Calculated properties

Q: What does r2SCAN+rVV10 give for K2AuSbBr6 [P1]?
A: The volume is 33.7 Å³ per atom.

Task: estimate the r²SCAN result for Cu3NiY3 [C2/m, monoclinic].
Answer: volume 19.8 Å³ per atom

Q: What does r²SCAN give for Zr2GaAl3 [R-3m]?
A: The volume is 17.4 Å³ per atom.

Task: estimate the r²SCAN result for F7PaTl3 [Cm, monoclinic].
Answer: volume 20.5 Å³ per atom

Task: estimate the PET-MAD-S 1.6 (machine-learned potential) result for Al6As2P3Sb [Pmm2, orthorhombic].
Answer: volume 22.7 Å³ per atom

Task: estimate the r²SCAN result for OSeSrZn [Cmc21, orthorhombic].
Answer: volume 21.0 Å³ per atom

Task: estimate the HSE06 result for Ag2GeS3 [Cmc21, orthorhombic] (ε_biax = +0.8% in the (100) plane).
Answer: volume 22.8 Å³ per atom
When unstrained Ag2GeS3 (Cmc21) is measured, the volume is 22.06 Å³/atom (diffraction).

Task: estimate the r2SCAN+rVV10 result for AlGaGe5O13 [P-1, triclinic].
Answer: volume 9.2 Å³ per atom

Task: estimate the r2SCAN+U result for F12Fr2KMo3 [R-3m, rhombohedral].
Answer: volume 19.2 Å³ per atom

Q: What does r²SCAN give for Al8As16GaIn7 [P-4, tetragonal]?
A: The volume is 25.1 Å³ per atom.

Task: estimate the r2SCAN+SOC result for MgTaGe [P4/nmm].
Answer: volume 18.6 Å³ per atom

Task: estimate the PET-MAD-S 1.6 (machine-learned potential) result for triclinic Ag2Mo2O7.
Answer: volume 13.6 Å³ per atom
Experimentally, Ag2Mo2O7 (P-1) has a volume of 13.36 Å³/atom (diffraction).